| composition | cell volume V, measured |
|---|---|
| S (P21/c, 28 atoms per cell, diffraction) | 680.5 Å³, or 24.30 Å³ per atom |
| Tl2Ba2Ca2Cu3O10 (I4/mmm, 38 atoms per cell, neutron powder diffraction) | 528.2 Å³, or 13.90 Å³ per atom |